{"compound": "RhRuBa2Ge2", "space_group": "P-4m2", "system": "-1% uniaxial strain along [100]", "method": "DFT (PBEsol)", "lattice parameter c [Å]": 8.376, "ρ [g/cm3]": 6.767, "mean distance to the closest neighbouring atom [Å]": 2.739, "shortest Ru–neighbor distance in the first coordination shell [Å]": 2.454, "longest center-to-vertex distance in the Ru coordination polyhedron [Å]": 2.468, "average Poisson strain [%]": 0.560}
{"compound": "Al12NiFe", "space_group": "Amm2", "method": "DFT (r2SCAN)", "unscreened plasma frequency [eV]": 4.00, "vF,rms [×10⁵ m/s]": 4.62, "electrical resistivity times electron MFP [×10⁻¹⁶ Ω m²]": 15.7, "minimum plasma frequency [eV]": 3.95, "highest plasma frequency ωp in any direction [eV]": 4.04, "ρλ product along the best axis [×10⁻¹⁶ Ω m²]": 15.2}
{"compound": "Sc4MgCaO8", "space_group": "R3m", "method": "DFT (r2SCAN)", "band-gap shift per unit pressure [meV/GPa]": 1.2, "calculated hydrostatic deformation potential of the gap (dE_g/dlnV) [eV]": -0.18, "calculated change in the smallest direct energy gap per unit volumetric strain [eV]": -0.18, "bulk modulus under hydrostatic loading [GPa]": 148}
{"compound": "IrCuCa2N2", "space_group": "Pmmm", "method": "DFT (r2SCAN)", "unscreened plasma frequency [eV]": 4.32, "vF,rms [×10⁵ m/s]": 7.46, "electrical resistivity times electron MFP [×10⁻¹⁶ Ω m²]": 23.6, "minimum plasma frequency [eV]": 0.38, "highest plasma frequency ωp in any direction [eV]": 7.38, "ρλ product along the best axis [×10⁻¹⁶ Ω m²]": 8.43}
{"compound": "monoclinic HfO2", "space_group": "P21/c", "system": "F interstitial complexed with O-site C (F_{i}–C_{O})", "method": "hybrid DFT (HSE06)", "remark": "C_O–F_i(+5) can rearrange into a lower defect; C_O–F_i(+5) may not be converged; C_O–F_i can rearrange into a lower defect; shallow levels aren't counted", "maximum stable defect charge q [e]": 5}
{"compound": "HfPtSi2", "space_group": "Cmcm", "method": "DFT (r2SCAN)", "shear modulus G [GPa]": 79.1, "Young's modulus [GPa]": 206, "Poisson ratio": 0.30, "ρ [g/cm3]": 11.1, "bulk modulus under hydrostatic loading [GPa]": 172, "elastic anisotropy index Aᵁ": 0.21}
{"compound": "AlTi3C2 MAX phase", "system": "single chlorine impurity atom", "method": "DFT (r2SCAN)", "ΔH_sol(Cl on C site) [eV]": -0.48, "heat of solution of chlorine on the carbon sublattice at the solubility limit [eV]": 2.34, "volume change per Cl atom substituting for C [Å^3]": 7.9}
{"compound": "Al2Ta3Si4", "space_group": "C2", "method": "DFT (r2SCAN)", "remark": "metallic, and in good metals electrons carry most of the heat", "Wiedemann–Franz electronic thermal conductivity at 300 K [W/mK]": 59, "B/G": 1.34, "longitudinal speed of sound [km s⁻¹]": 6.38, "shear wave velocity [km s⁻¹]": 3.90, "average elastic wave velocity vm [km s⁻¹]": 4.31, "Debye temperature θD [K]": 519, "minimum lattice thermal conductivity [W/mK]": 1.3}
{"compound": "La2CaSb2", "space_group": "P4/mbm", "method": "r2SCAN+rVV10", "Im ε_inter at ħω = 0.5 eV": 14, "Im ε_inter at ħω = 0.75 eV": 15, "Im ε_inter at ħω = 1 eV": 15, "Im ε_inter at ħω = 1.25 eV": 13, "Im ε_inter at ħω = 1.5 eV": 12, "Im ε_inter at ħω = 2 eV": 11}
{"compound": "AsP", "space_group": "C2/m", "experiment": "AsP (alloy, Cmce): band gap 0.23 eV (FTIR absorption); P0.5As0.5 (alloy, Cmce): band gap 0.26 eV (absorption edge from polarised infrared reflection)", "method": "hybrid DFT (HSE06)", "calculated Eg^dir [eV]": 0.43, "calculated band-gap energy (incl. SOC) [eV]": 0.42, "calculated minimum direct band gap with spin-orbit coupling [eV]": 0.42}
{"compound": "Pd2ZrSe3", "space_group": "P21/m", "method": "hybrid DFT (HSE06)", "calculated energy band gap [eV]": 0.0}
{"compound": "SnGeSTe", "space_group": "Pm", "system": "ultrathin sheet, 2 layers", "method": "DFT-LDA", "cleavage energy [J/m^2]": 0.6}